First-principles data

* trigonal SrTi(AsO4)2 in P-3: r²SCAN mean atomic volume 13.5 Å³ per atom
* alpha-Sm in R-3m: BLYP mean atomic volume 35.4 Å³ per atom [measured: volume = 33.12 Å³/atom (diffraction)]
* hexagonal Ga6IrTeSe in P-62c: PET-MAD-S 1.6 (machine-learned potential) mean atomic volume 19.8 Å³ per atom
* monoclinic TiWV2C4 in C2/m: HSE06 mean atomic volume 9.4 Å³ per atom
* tetragonal Cu2ZnPbS4 in I-42m: r²SCAN mean atomic volume 20.7 Å³ per atom
* triclinic C32H18F20O6U in P-1: r²SCAN+rVV10 mean atomic volume 10.6 Å³ per atom
* LaWN2 in P4/mmm: r²SCAN mean atomic volume 14.4 Å³ per atom
* tetragonal LaCoZn6 in P4/mmm: HSE03 (remark: not the ground state) mean atomic volume 18.8 Å³ per atom
* orthorhombic CoPd in Pmma: r²SCAN mean atomic volume 13.1 Å³ per atom
* monoclinic ordered PbZn1.5Cd0.5O3 in C2: r²SCAN mean atomic volume 13.3 Å³ per atom
* orthorhombic Be3ZnTe2S2 in Cmm2: PET-MAD-S 1.6 (machine-learned potential) mean atomic volume 19.6 Å³ per atom
* InSb, +4.5% biaxial strain parallel to (111): LDA mean atomic volume 35.7 Å³ per atom [measured: unstrained InSb (F-43m): volume = 33.85 Å³/atom (diffraction)]